Calculated properties

## Zn2SiTe4 in I-42m, tetragonal
r2SCAN+rVV10 results
bulk over shear modulus: 1.76
longitudinal sound speed: 3.44 km/s
transverse sound speed: 1.96 km/s
mean sound speed: 2.18 km/s
Debye temperature: 209 K
minimum lattice thermal conductivity: 0.43 W/(m K)

## Ge23As42Te35 glass (at.%)
r2SCAN+rVV10 results
remark: a learned potential made the glass; this method failed its lab check; its conductivities tend to be low
Allen-Feldman thermal conductivity (600 K): 0.147 W/(m K)

## AlCuNi (001) surface in Cmcm, orthorhombic, spin-unpolarized
r2SCAN meta-GGA results
work function: 4.8 eV

## Ba2CoSe2O6Cl2 in Pnnm, orthorhombic
r2SCAN+U results
quadrupole coupling size (Co): 83.2 MHz
highest NQR line (Co): 16.1 MHz
field gradient Vzz (Se): -35.1 ×10²¹ V/m²
field gradient's asymmetry (Se): 0.13
field gradient Vzz (Cl): 6.01 ×10²¹ V/m²
field gradient's asymmetry (Cl): 0.66

## Rh3PtSn4 in Pm
r2SCAN meta-GGA results
interband ε2 (3 eV): 11
interband ε2 (5 eV): 11

## mercury telluride in P4_2/mnm, tetragonal
HSE06 hybrid DFT results
volume: 37 Å³ per atom
expt.: HgTe (F-43m): volume 33.50 Å³/atom (diffraction)

## Ho3NdS6 in P2_1/m, monoclinic
r2SCAN meta-GGA results
formation energy: -2.4 eV per atom

## Pt2Rh4Zr2B in I4/mmm, tetragonal
r2SCAN meta-GGA results
plasma frequency: 3.24 eV
rms Fermi velocity: 3.28 ×10⁵ m/s
resistivity times mean free path: 17.3 ×10⁻¹⁶ Ω m²
lowest plasma frequency: 3.19 eV
highest plasma frequency: 3.27 eV
resistivity times mean free path along best axis: 16.5 ×10⁻¹⁶ Ω m²

## silicon nitride imide in Cmc2_1, orthorhombic
a fit to the RPA's screening (on r2SCAN's bands) results
inverse range of the screening: 1.41 Å⁻¹

## Ga2Sr3O6 in R-3, rhombohedral
PBE0 results
net magnetic moment: 0.0 μB per atom

## ZrHfC in Pmn2_1, orthorhombic
DFT (PBEsol) results
density of states within about 0.2 eV of the Fermi level: 0.671 states/eV per atom
shear modulus (Hill average): 91.11 GPa
Young's modulus (Hill average): 232.7 GPa
Drude plasma energy (mean over directions): 3.969 eV
resistivity times mean free path, ρλ (mean over directions): 12.87 10⁻¹⁶ Ω m²
Poisson's ratio (Hill average): 0.277

## La2InAl in P4/mmm
DFT (PBEsol) results
formation energy: -0.4 eV per atom

## In8Mg4Sr in I4/mmm, tetragonal
r2SCAN meta-GGA results
states at the Fermi level: 0.38 per eV per atom

## antimony telluride in C2/m, monoclinic, H interstitial defect
r2SCAN+rVV10 with HSE06 band edges results
remark: further charges may be stable
transition level above valence band (+1/-1): 0.42 eV
transition level below conduction band (+1/-1): 0.10 eV

## Tl2MgSiS4 in I-42m
r2SCAN shifted to the HSE06 gap results
refractive index at 589 nm (across c): 2.81
refractive index at 589 nm (along c): 2.95

## Au2Ag3La4 in P-3m1, trigonal
r2SCAN meta-GGA results
states at the Fermi level: 0.71 per eV per atom

## Sc5ZnS8 in F-43m, cubic
r2SCAN meta-GGA results
unscreened plasma energy of free electrons: 2.05 eV
lowest plasmon: 0.84 eV
width of clear window above plasmon: 0.00 eV
sunlight absorbed by an opaque piece: 79 %
daylight through a 10 nm film: 88 %
mean interband ε2 from 800 to 2500 nm: 0.69

## FeVTe4 in C2/m
r2SCAN+rVV10 results
formation energy: -0.2 eV per atom

## zinc-blende aluminum arsenide, Ca diffusing interstitially, q=+2
RPA+ on HSE06's orbitals results
migration barrier (in all three dimensions): 1.56 eV

## Cu3Ga3Te4Se2 in C2, Co on Cu's site, site 4c at 0.13 0.51 0.38
r2SCAN+rVV10 with HSE06 band edges results
remark: further charges may be stable
emission width at 300 K (electron capture at charge +1): 0.20 eV

## SnGeO4 in I-4
RPA@r2SCAN results
formation energy: -1.6 eV per atom

## Mn4Ga2GeC in P-3m1
rMS-RPBEl results
remark: doubtful: it includes the strain energy of another functional's geometry
formation energy: -0.1 eV per atom

## TiPd4 in I4/m, (110) surface, 4.4 Å film
r2SCAN meta-GGA results
mean distance to the nearest neighbour: 2.661 Å
distance between the film's outermost nuclei: 3.271 Å
shortest distance between two atoms: 2.648 Å

## PbK in I4_1/acd, tetragonal
r2SCAN meta-GGA results
energy above hull: 0.0 meV/atom
cohesive energy: 2.20 eV/atom
density: 5.10 g/cm³
formation energy with spin-orbit coupling: -0.391 eV/atom